Simulation summary

With HSE06, we obtain for TiSbI3Cl4 in R-3 a calculated electronic band gap of 2.3 eV. With r²SCAN, we obtain for Ti4CoNi in P4/mmm a net magnetization of 0.1 μB per atom. With LDA against the same mixture, we obtain for HgTi4TaF4 in R3m (compare: mixture) a LDA energy relative to the mixture of competing phases of 71 meV per atom. Calculations on TaNbReB in Amm2 with r²SCAN yield a formation energy per atom of -0.6 eV per atom. With r²SCAN, we obtain for hcp elemental silver ((0001) plane strained biaxially by +1%, remaining dimensions unchanged) a min. optical phonon freq. at Γ (imag. as negative) of 67.51 cm-1. Calculations on GaN containing calcium as an impurity with VASP (PBE+U) yield a trap energy ET − EV of 0.6873 eV, a temperature of the DLTS peak maximum of 289 K, a PL emission energy of 2.15 eV and a radiative capture coefficient for electrons of 0.171 10⁻¹³ cm³/s. With r²SCAN, we obtain for Zr3Ni3Sb4 in I-43d a ρ of 8.28 g/cm³ and a crystal binding energy relative to isolated atoms of 4.84 eV per atom. Calculations on MnCo4P in R3m with r²SCAN yield a calculated electronic band gap of 0.0 eV. Calculations on potassium fluoride (KF) in Fm-3m (under 9 GPa) with PBEsol yield a cell volume per atom of 16 Å³ per atom. In experiments on KF (Fm-3m) at ambient pressure, the volume is 19.11 Å³/atom (diffraction). With HSE06, we obtain for K5V3F20 in C2/m a calculated direct gap Eg^dir of 3.21 eV. With PBE, we obtain for the (11-20) surface of zinc silicon nitride (ZnSiN2) in P3m1 (film 6.1 angstroms in thickness) a CBM depth below vacuum of 4.1 eV. With PET-OMat-S (machine-learned potential), we obtain for tantalum mononitride (TaN) in P63/mmc a min. optical phonon freq. at Γ (imag. as negative) of 130.9 cm-1.